Calculated properties

CuLa$_{2}$O$_{6}$Zr in P2$_{1}$/c, monoclinic by DFT-r2SCAN => density ρ 6.54 g/cm^3, formation energy with respect to competing phases 33 meV atom⁻¹, cohesive energy (E$_{coh}$) 6.59 eV/atom
Cs$_{2}$O$_{5}$Se$_{2}$ in C2/c, monoclinic by DFT-r2SCAN => high-frequency dielectric constant ε$_{∞}$ (r2SCAN) 2.67
claudetite II (As$_{2}$O$_{3}$) by r²SCAN+D4 => calculated lowest direct bandgap 3.89 eV [observed: band gap = 4.0 eV (monoclinic)]
L12 Cu$_{3}$Pd by MACE-MPA-0 (machine-learned potential) => lowest zone-centre optic mode frequency (negative when imaginary) 138.2 cm⁻¹
CoHO$_{2}$ in Pnnm, orthorhombic by DFT-r2SCAN => calculated lowest direct bandgap 1.61 eV
HfSSe(101) surface in P2/m, monoclinic by r²SCAN+rVV10 => surface ionization energy 6.1 eV
As$_{3}$In$_{4}$Sb in I$\bar{4}$2m, tetragonal by GFN1-xTB (tight binding) => average volume per atom 30 A^3/atom
GeLi$_{8}$O$_{6}$ in C2, monoclinic by DFT-HSE06 => ΔH$_{f}$ -1.9 eV/atom
Cl$_{4}$K$_{2}$Mg in I4/mmm, tetragonal by HSE06@PBE => calculated smallest valence-to-conduction band gap at the same k-point 6.552 eV
zincblende GeSi in F$\bar{4}$3m, cubic, (001) in-plane biaxial strain of -1.5% by DFT-PBE => average volume per atom 22 A^3/atom
CdS$_{2}$Zn in P$\bar{4}$m2, tetragonal by DFT-PBEsol (remark: without LO-TO splitting) => highest Γ-point phonon frequency 307 cm⁻¹
Cl$_{6}$ScTi in P$\bar{1}$, triclinic, NM calculation by r²SCAN+rVV10 => ΔH$_{f}$ -2.2 eV/atom
α-P$_{4}$Ru in P2$_{1}$/c, monoclinic by DFT-HSE06 => calculated E$_{g}$ 1.5 eV [observed: band gap = 0.38 eV (r, CdP4 type, powder, 300 to 500 K, thermal gap, twice the resistivity activation energy, resistivity vs temperature)]
N$_{2}$NaRe in R3m, rhombohedral, temperature: 300 by DFT-r2SCAN => lattice contribution to the thermal conductivity at 300 K, maximized over direction (Boltzmann equation, r2SCAN functional) 95.45 W/(m·K), lattice thermal conductivity along the least conductive direction at 300 K (r2SCAN) 11.18 W/(m·K), κ$_{L}$,max/κ$_{L}$,min (r2SCAN, 300 K) 8.5, direction-averaged phonon thermal conductivity of the isotopically pure crystal at 300 K from the Boltzmann transport equation with r2SCAN 68.65 W/(m·K), mean fractional phonon linewidth ⟨Γ/ω⟩ at T = 300 K from r²SCAN 0.5 %, four-phonon scattering fraction for heat-carrying modes at 300 K from the Boltzmann transport equation with r2SCAN 11 %
delafossite CuO$_{2}$Sc in R$\bar{3}$m, rhombohedral by DFT-HSE06 => calculated E$_{g}$ 3.6 eV [observed: optical gap = 3.88 eV (3-layer polytype, powder, UV-vis absorption spectra)]
B4PN3 in Cm by PET-OMAD-S (machine-learned potential) => average volume per atom 7 A^3/atom
Cr$_{2}$F$_{12}$Rb$_{4}$Sc in I4$_{1}$md, tetragonal by r²SCAN+U => density ρ 3.95 g/cm^3, formation energy with respect to competing phases 31 meV atom⁻¹
AgV2S4 in I41/amd by DFT-r2SCAN => ΔH$_{f}$ -0.9 eV/atom
Ni6H in R-3 by DFT-r2SCAN => net spin moment 0.5 μB per atom
Ga$_{3}$LiNi$_{2}$ in P$\bar{3}$m1, trigonal by DFT-r2SCAN => bulk elastic modulus 126 GPa
Li3Yb3BiSb2 in P-62m by DFT-r2SCAN => density ρ 7.45 g/cm^3, formation energy with respect to competing phases -7 meV atom⁻¹, cohesive energy (E$_{coh}$) 3.03 eV/atom, DOS(E$_{F}$) 0.18 per eV per atom
PtSeTe(11$\bar{2}$0) surface in P3m1, trigonal, film thickness 9.8 Å by DFT-PBEsol => electron work function 4.8 eV
NaSbTe$_{2}$ in P6$_{3}$/mmc, hexagonal by DFT-r2SCAN => clamped-ion dielectric permittivity ε(∞) 13.58, lowest Γ-point optical vibrational wavenumber 18 cm⁻¹, highest zone-centre phonon wavenumber with the longitudinal-optical (LO) correction 173 cm⁻¹
Ge$_{2}$MgSc$_{2}$ in P4/mbm, tetragonal by DFT-PBEsol => net spin moment 0.0 μB per atom